## La2SiO5 (C2/c)
HSE results
computed direct gap Eg^dir: 5.57 eV
computed electronic band gap Eg with SOC included: 5.57 eV
observed: La2SiO5 (P21/c): optical gap 4.94 eV (undoped, indirect Tauc plot, diffuse reflectance)

## As2Au3KRb2 (#166)
r2SCAN+rVV10 results
computed direct gap Eg^dir: 1.49 eV
computed electronic band gap Eg with SOC included: 1.23 eV

## Al2Se3 (#14)
HSE results
computed direct gap Eg^dir: 3.47 eV
computed electronic band gap Eg with SOC included: 3.46 eV
observed: Al2Se3 (defect wurtzite, P63mc): band gap 3.1 eV (300 K); Al2Se3 (α): band gap 3.1 eV

## MnO12P4 (#14)
HSE results
computed direct gap Eg^dir: 2.75 eV

## spinel CdIn2Se4
HSE results
computed direct gap Eg^dir: 1.28 eV
computed electronic band gap Eg with SOC included: 1.09 eV
observed: CdIn2Se4 (P-42m): band gap 1.55 eV (photocurrent spectral response in a photoelectrochemical cell); CdIn2Se4 (α, P-42m): smallest direct gap 1.64 eV (optical absorption)

## Br8CeRb2 (#12)
HSE results
computed direct gap Eg^dir: 2.21 eV
computed electronic band gap Eg with SOC included: 2.10 eV

## Li2NiO2 (Immm)
r²SCAN results
computed direct gap Eg^dir: 1.69 eV

## Bi6O16P2Zr (#5)
HSE results
computed direct gap Eg^dir: 4.08 eV
computed electronic band gap Eg with SOC included: 3.76 eV
computed smallest direct gap including spin–orbit coupling (SOC): 3.77 eV

## K5BrCl4 (C2/m)
HSE results
computed direct gap Eg^dir: 6.06 eV
computed electronic band gap Eg with SOC included: 5.98 eV

## CuS5Sr2Ta (#36)
HSE results
computed direct gap Eg^dir: 0.26 eV
computed electronic band gap Eg with SOC included: 0.26 eV
computed smallest direct gap including spin–orbit coupling (SOC): 0.26 eV

## P2S6Zn2 (#12), structure from r2SCAN with the rVV10 vdW correction
G₀W₀@PBE results
computed direct gap Eg^dir: 3.71 eV

## C3Si (#122)
HSE results
computed direct gap Eg^dir: 2.33 eV